Calculated properties

- Zr8Ga2C3N3 (P-3m1): r2SCAN meta-GGA distance between the nearest zirconium and carbon atoms 2.24 Å, distance between the nearest zirconium and nitrogen atoms 2.28 Å, distance between the nearest zirconium and gallium atoms 2.93 Å
- orthorhombic BeCd3SeTe3 (No. 25), in the unit cell of Hg3BeSeTe3: HSE06 hybrid DFT (remark: without LO-TO splitting) ω_max(Γ) 446 cm⁻¹
- orthorhombic GaAsO4 (No. 65): PET-OMAD-S (machine-learned potential) V/N 9.8 A^3/atom [experiment: GaAsO4 (P3121): volume = 13.61 Å³/atom (173 K, diffraction)]
- tetragonal NbTiAs (No. 129): DFT (PBEsol) (remark: without LO-TO splitting) ω_max(Γ) 310 cm⁻¹
- rhombohedral TiHf4Sc3N8 (No. 166): r2SCAN meta-GGA free-carrier plasma frequency 5.77 eV, Fermi velocity v_F (rms) 7.20 ×10⁵ m/s, product of electrical resistivity ρ and carrier mean free path λ 11.2 ×10⁻¹⁶ Ω m², lowest free-carrier plasma energy 5.57 eV, largest principal plasma frequency 6.15 eV, ρλ along the most favorable axis 10.1 ×10⁻¹⁶ Ω m²
- BaAu4Sn4 (C2/m): r2SCAN meta-GGA optical reflectivity R at 450 nm 56 %, optical reflectivity R at 550 nm 62 %, optical reflectivity R at 633 nm 63 %, optical reflectivity R at 650 nm 64 %
- CaCrTi(PO4)3 (R3c): r2SCAN+U net spin moment 0.00 μB/atom
- tetragonal InCuBr4 (No. 112): r2SCAN+rVV10 shifted to the HSE06 gap ordinary index n_o at 589 nm (E ⊥ c) 2.06, n (E ∥ c, λ = 589 nm) 2.11
- tetragonal MgLu3As3Te (No. 129): r2SCAN+rVV10 V/N 23.6 A^3/atom
- rhombohedral Ga3Au6La2 (No. 167): r2SCAN meta-GGA number of electrons in occupied 4s states per Ga atom 1.2, Ga 4s-band center vs. E_F (occupied states) -7.08 eV, number of electrons in occupied 4p states per Ga atom 2.5, Ga 4p-band center vs. E_F (occupied states) -3.77 eV
- 4H-Ag: r2SCAN meta-GGA formation enthalpy 0.00 eV atom⁻¹
- Mn5(SO4)(OH)8 (P-1): r2SCAN+U main component V_zz of the EFG tensor at S -1.52 ×10²¹ V/m², η_Q(S) 0.98, magnitude of the S quadrupole coupling constant 2.55 MHz, highest S NQR frequency 1.46 MHz
- tetragonal AlAu6Ca (No. 123): r2SCAN meta-GGA Re ε_r at 633 nm wavelength -15, imaginary permittivity ε″ at 633 nm 11
- triclinic PdAs2F12 (No. 2): r2SCAN+rVV10 and r2SCAN ν of the strongest IR band 317 cm⁻¹, integrated intensity of the strongest infrared absorption band 617 km/mol, sum of infrared (IR) band intensities 3303 km/mol, max. polar LO freq. 783 cm⁻¹
- trigonal Ta2Mn4O9 (No. 165), at 300 kelvin: r2SCAN+U κ_L,a 3.8 W m-1 K-1, lattice thermal conductivity along the b axis 3.8 W m-1 K-1, lattice thermal conductivity κ_l in the c direction 4.8 W m-1 K-1
- orthorhombic Mg2SeO3F2 (No. 62), interstitial F: r2SCAN with HSE06 band edges emission FWHM at 300 K for electron capture in charge state 0 0.93 eV